How well do first-principles methods describe perovskite RbUO3?

Volume: calculated: PBEsol+U 16.23 Å³/atom; DFT (r2SCAN) 16.26 Å³/atom; r2SCAN+rVV10 16.11 Å³/atom; TM 16.18 Å³/atom; DFT (PBEsol) 16.02 Å³/atom; r2SCANh 16.13 Å³/atom; PBE0 16.09 Å³/atom; LDA+U 16.2 Å³/atom; DFT (PBE) 16.58 Å³/atom; r2SCAN+U 16.31 Å³/atom; hybrid DFT (HSE06) 16.08 Å³/atom; SevenNet-l3i5 (machine-learned potential) 16.6 Å³/atom | measured: 16.15 Å³/atom (diffraction)
Lattice constant a: calculated: DFT (PBEsol) 4.311 Å | measured: 4.322 Å (diffraction); 4.323 Å (cubic perovskite)
Formation energy: calculated: DFT (PBE) -2.862 eV/atom; TM -2.986 eV/atom; SevenNet-l3i5 (machine-learned potential) -2.886 eV/atom; hybrid DFT (HSE06) -3.139 eV/atom; DFT (PBEsol) -2.862 eV/atom; DFT (r2SCAN) -3.181 eV/atom; r2SCAN+rVV10 -3.213 eV/atom; r2SCAN+U -3.158 eV/atom | measured: -1521 kJ/mol, or -3.153 eV/atom (formation enthalpy, 298.15 K, solution calorimetry)